Calculations on C54 TiSi2 in Fddd (+1.5% uniaxial strain along [010]) with LDA yield a cell volume per atom of 13.7 Å³ per atom. Measurements on unstrained TiSi2 (Fddd) find a volume of 14.14 Å³/atom (diffraction).
With PBEsol, we obtain for OsAl2 in I4/mmm (+1% biaxial strain in the (110) plane) a cell volume per atom of 14.0 Å³ per atom.
With PET-MAD-S 1.6 (machine-learned potential), we obtain for GeP₃ in R3̄m a cell volume per atom of 17.9 Å³ per atom. In experiments on it, the volume is 17.81 Å³/atom (diffraction).
Calculations on rock-salt CdO with SCAN yield a cell volume per atom of 13.0 Å³ per atom. As measured, it has a volume of 12.95 Å³/atom (diffraction).
Calculations on MgAl2Te4 in R-3m with optB86b-vdW yield a cell volume per atom of 31.0 Å³ per atom.
Calculations on Ir with r²SCAN yield a cell volume per atom of 14.2 Å³ per atom. Measurements on it find a volume of 14.15 Å³/atom (diffraction).
With r²SCAN, we obtain for FrV3O6(TeO3)2 in P63 a cell volume per atom of 14.6 Å³ per atom.
Calculations on intermetallic La₅Pt₂Bi in I4/mcm with PBE yield a cell volume per atom of 30.6 Å³ per atom.
Calculations on the scandium cadmium tin carbide Sc₂Cd₆SnC in R3m with PBEsol yield a cell volume per atom of 20.2 Å³ per atom.
With r²SCAN+rVV10, we obtain for InSiHSe₄ in P2₁ a cell volume per atom of 24.4 Å³ per atom.
Calculations on the hafnium tantalum niobium nitride HfTaNbN₃ in I4mm with r²SCAN yield a cell volume per atom of 11.1 Å³ per atom.
Calculations on the zirconium ruthenium silicide ZrRuSi₃ in I4mm with r²SCAN yield a cell volume per atom of 15.9 Å³ per atom.
Calculations on intermetallic W₆Co₆Be in R3̄m with r²SCAN yield a cell volume per atom of 12.3 Å³ per atom.
With r²SCAN, we obtain for the gallium antimonide GaSb a cell volume per atom of 28.9 Å³ per atom.
Calculations on Zr5Po3Cl22 in P1 with HSE06+D3 yield a cell volume per atom of 28.9 Å³ per atom.
Calculations on ordered Ta₀.₄Nb₀.₆ in R3̄m with PBEsol yield a cell volume per atom of 17.6 Å³ per atom.
With r²SCAN, we obtain for Na₂Ge₃P₃ in C2/m a cell volume per atom of 22.6 Å³ per atom.
With r²SCAN+U, we obtain for the lithium iron fluoride LiFeF₄ in P2/c a cell volume per atom of 11.9 Å³ per atom.
Calculations on rhombohedral GeTe with PBEsol yield a cell volume per atom of 26.2 Å³ per atom. Experiment gives GeTe (Fm-3m) a volume of 26.81 Å³/atom (diffraction).
Calculations on NaCl-type CsF with HSE06 yield a cell volume per atom of 28.0 Å³ per atom. When it is measured, the volume is 27.11 Å³/atom (diffraction).
With r²SCAN, we obtain for the cesium samarium cadmium selenide CsSmCdSe₃ in Cmcm a cell volume per atom of 33.0 Å³ per atom. Experiment gives it a volume of 31.66 Å³/atom (153 K, diffraction).
With r²SCAN, we obtain for the strontium cerium aluminum oxide SrCeAlO₄ in I4mm a cell volume per atom of 12.5 Å³ per atom.
Calculations on the lithium magnesium aluminum sulfide LiMg₂AlS₄ in Cmmm with r²SCAN yield a cell volume per atom of 16.9 Å³ per atom.
With PET-OMAD-S (machine-learned potential), we obtain for epsilon-ZrH₂ in I4/mmm (at 10 GPa) a cell volume per atom of 8.4 Å³ per atom. Measurements on ZrH2 (I4/mmm) at ambient pressure find a volume of 9.25 Å³/atom (diffraction).
With PBE+D3(BJ), we obtain for intermetallic CsAu in Pm3̄m a cell volume per atom of 38.4 Å³ per atom. In the lab, it shows a volume of 38.71 Å³/atom (diffraction).
With r²SCAN+rVV10, we obtain for AuSbS₂ in P2₁ a cell volume per atom of 25.8 Å³ per atom.
With PBEsol, we obtain for AlB₂N₂P in P3m1 ((0001) plane strained biaxially by +1.5%) a cell volume per atom of 9.7 Å³ per atom.
With r²SCAN, we obtain for the potassium gadolinium oxide K₃GdO₃ in C2/m a cell volume per atom of 21.7 Å³ per atom.
With r²SCAN+U, we obtain for the manganese vanadium oxide MnV₂O₅ in Cmcm a cell volume per atom of 11.4 Å³ per atom.
With r²SCAN+rVV10, we obtain for CrSiTe₃ in P3̄1m a cell volume per atom of 28.3 Å³ per atom.
Calculations on CsBa2Al2H11 in I4/mmm with r²SCAN yield a cell volume per atom of 15.1 Å³ per atom.
Calculations on the hafnium titanium aluminum carbide HfTi₃Al₂C₂ in P3m1 with PET-OMat-S (machine-learned potential) yield a cell volume per atom of 14.7 Å³ per atom.